Calculated properties

## Sc5Ni2Ga5 in C2/m
DFT (r2SCAN) results
Vzz(Ni): 3.00 ×10²¹ V/m²
EFG asymmetry parameter η at the Ni site: 0.98
abs(CQ) for Ni: 11.8 MHz
highest Ni NQR frequency: 6.75 MHz

## zircon-type LuVO4 in I41/amd
AM05 results
me*: 1.05 mₑ

## CsMg(BF4)3 in R-3c
DFT (r2SCAN) results
calculated E_gap: 8.89 eV

## SmBi2O4Cl in P4/mmm, absolute temperature 600 K
DFT (r2SCAN) results
median free path ℓ of the phonons that carry heat: 11 nm
median heat-carrier speed: 2.2 km s⁻¹
median τ of heat-carrying phonons: 5.8 ps

## RbYS4 in P4/nbm
DFT (r2SCAN) results
minimum S–S interatomic distance: 2.11 Å
minimum Y–S interatomic distance: 2.86 Å
minimum Rb–S interatomic distance: 3.44 Å

## cesium hexafluorohafnate (Cs2HfF6) in P-3m1
PET-MAD, harmonic, on a structure that the potential relaxed and DFT didn't results
remark: without LO-TO splitting
highest optical phonon frequency at Γ: 564 1/cm

## Ni2RhTe4 in P-1
DFT (r2SCAN) results
density of states at the Fermi level: 0.45 per eV per atom

## C10H16N6O4S in P-1
r2SCAN+rVV10 results
calculated Eg (direct): 4.19 eV

## ordered Ga0.25Al0.75Sb in P-43m
hybrid DFT (HSE06) results
calculated E_gap: 1.10 eV

## LiEu2(CN2)Br3 in Fd-3m
DFT (r2SCAN) results
electron density-of-states effective mass: 0.61 mₑ
NC (300 K): 1.2e+19 per cm³
energy separation to the next conduction band of the same spin: 0.00 eV
separation between the spin-up and spin-down conduction band minima: 0.42 eV
hole density-of-states effective mass: 43 mₑ
valence band effective density of states Nv at 300 K: 7.1e+21 per cm³

## ordered In0.5Al0.5P in P-4m2, Li interstitial
a hydrogen-like model (on r2SCAN's band mass) results
remark: a hydrogen-like estimate
donor transition level below the conduction band minimum: 0.05 eV
energy separation between the deepest defect level and the nearest band edge: 0.05 eV

## copper iodate (Cu(IO3)2) in P21/m, (100) face, top layer O, then I and 4 O
r2SCAN+rVV10 results
shift of the outer O atoms toward the vacuum, relative to the slab midplane: 0.17 Å

## Ca2MnTaO6 in P-1
hybrid DFT (HSE06) results
maximum absolute local magnetic moment on Mn (atomic-sphere integration): 3.33 μ_B

## NiZnSi in P4/nmm
isotropic Eliashberg theory in r2SCAN results
Tc (isotropic Migdal–Eliashberg): 1.1 K

## I4/mmm Sr2TiO4(001) on P4/nmm LaSF(001), fit 3
r2SCAN+rVV10 results
work of interfacial separation: 0.723 J/m^2
shortest nearest-neighbour distance across the interface: 2.03 Å
interface dipole: -2.19 eV

## K2NbSi6O15 in P-1
hybrid DFT (HSE06) results
calculated Eg (direct): 2.39 eV

## ScAuZnIn in F-43m
DFT (r2SCAN) results
Sc 3d PDOS per atom integrated over occupied states: 2.1
scandium 3d band centre (filled states only, Fermi level at zero): -2.50 eV
Au 5d PDOS per atom integrated over occupied states: 9.6
gold 5d band centre (filled states only, Fermi level at zero): -5.56 eV
Zn 3d PDOS per atom integrated over occupied states: 10
zinc 3d band centre (filled states only, Fermi level at zero): -8.08 eV

## Na6HgF12 in R-3
DFT (r2SCAN) results
average net Bader charge per Na atom: 0.91 e
average net Bader charge per Hg atom: 1.79 e
average net Bader charge per F atom: -0.60 e

## C12H8CdN2O3S2 in P-1
hybrid DFT (HSE06) results
calculated E_gap: 3.35 eV

## Zr4C2O(100) surface in C2/m
DFT (r2SCAN) results
specific surface energy: 1.77 J/m^2

## wurtzite GaN in P63mc
DFT (r2SCAN) results
Vzz(Ga): 0.54 ×10²¹ V/m²
EFG asymmetry parameter η at the Ga site: 0.00
abs(CQ) for Ga: 2.22 MHz
highest Ga NQR frequency: 1.11 MHz
Vzz(N): 0.081 ×10²¹ V/m²
EFG asymmetry parameter η at the N site: 0.00
experimental value: quadrupole coupling 2.8 MHz (for Ga, for ⁶⁹Ga, by nuclear magnetic resonance, on a polycrystal)

## HfTi2 in P-6m2
AM05 results
product of resistivity and electron mean free path in the ab plane: 11.41 10⁻¹⁶ Ω m²
ρ0λ along c: 11.74 10⁻¹⁶ Ω m²

## spinel ZnIn2O4 in Fd-3m, (100) surface
DFT (r2SCAN) results
surface ionization potential (IP): 6.06 eV

## CsKZrF6 in P312
HSE06+BSE results
lowest direct exciton binding energy: 3.837 eV
E_opt (first bright exciton): 6.059 eV
real part of the complex refractive index at 589 nm with excitonic effects: 1.475